Calculated properties

Compound  Symmetry  System  Functional  Remark  Result  experiment
CeRu4As12  Im-3  -  r²SCAN  -  Bader volume averaged over Ce sites 20.4 Å^3; Bader volume averaged over Ru sites 16.4 Å^3; Bader volume averaged over As sites 18.7 Å^3  -
orthorhombic Zr₂Co₃Ga₄  Fmmm  -  r²SCAN  -  principal EFG component Vzz at the Zr site -4.63 ×10²¹ V/m²; η of the EFG at Zr 0.99; Zr NQCC (absolute value) 19.7 MHz; highest ν_NQR(Zr) 5.22 MHz; principal EFG component Vzz at the Ga site -6.00 ×10²¹ V/m²; η of the EFG at Ga 0.60  -
HfO2  P42/nmc  O vacancy  HSE06  further charges may be stable  (+2/0) transition level above the valence band 4.71 eV; (+2/0) transition level below the conduction band 1.66 eV  -
tetragonal LaZn₃Al  I4mm  -  PBEsol  -  ΔEf -0.37 eV per atom  -
tetragonal Pt₅AlSi  P4/mmm  -  r²SCAN  -  ΔEf -0.74 eV per atom  -
La2AlCrO6  C2/m  -  r²SCAN+U  -  n-type DOS effective mass 0.90 m₀; CB effective density of states at 300 K 2.1e+19 per cm³; splitting between the lowest CB and the next like-spin CB 0.16 eV; hole effective mass 4.0 m₀; DOS effective mass m*_DOS (holes) 5.3 m₀; VB effective density of states at 300 K 3.1e+20 per cm³  -
P-3m1 SnSe₂(0001) with a R-3m Pt₂Te₃(0001) overlayer  -  -  r²SCAN+rVV10  -  shortest interatomic distance across the interface 3.73 angstrom; interface dipole Δ -1.04 eV  -
rhombohedral Rb₂Sn₂O₃  R-3m  -  G0W0@r²SCAN  -  calculated G₀W₀ quasiparticle band gap 2.51 eV  -
rhombohedral Ca₃UO₆  R-3  -  r²SCAN  -  max. phonon frequency 733 cm⁻¹; phonon band center 314 cm⁻¹; Debye temperature ΘD based on the mean phonon frequency ⟨ω⟩ 602 K; maximum phonon gap width Δω_max 34 cm⁻¹; vibrational energy at 0 K 58.4 meV atom⁻¹; specific heat capacity at constant volume cV (T = 298 K) 0.446 kJ/(kg K)  -
In₀.₄₇Sn₀.₃₁Ga₀.₂₂O₁.₆₆ glass  -  -  r²SCAN  a learned potential made the glass  low-frequency dielectric constant 14.326  -
(11-1)-oriented monoclinic Ca₃La₂Si₄ surface  P2₁/c  a half-occupied layer of Ca termination above La, from the bulk band edges  r²SCAN  -  surface ionisation energy 2.24 eV  -
RbH5  C2/m  -  r²SCAN  -  energy above hull (E_hull) 57 meV atom⁻¹; cohesive energy (E_coh) 2.10 eV per atom; calculated density 1.95 g/cm³  -
ZrOsIrAl  F-43m  -  sX-LDA  -  calculated Eg^dir 0.370 eV  -
tetragonal HgIrLi₂  I4/mmm  -  AM05  -  ΔEf -0.05 eV per atom  -
trigonal SnB₂O₃F₂  P31m  -  HSE06  -  calculated bandgap 5.77 eV  band gap = 5.1 eV (powder, UV-vis reflectance)
triclinic Rh₃Ir₅Sb₈Se₆S₂  P1  -  Meep, on r²SCAN with the gap of HSE06  -  extinction ratio of the wire-grid polariser at a wavelength of 365 nm 55.8 dB; optical transmission through the wire-grid polarizer (WGP) at 365 nm 58 %  -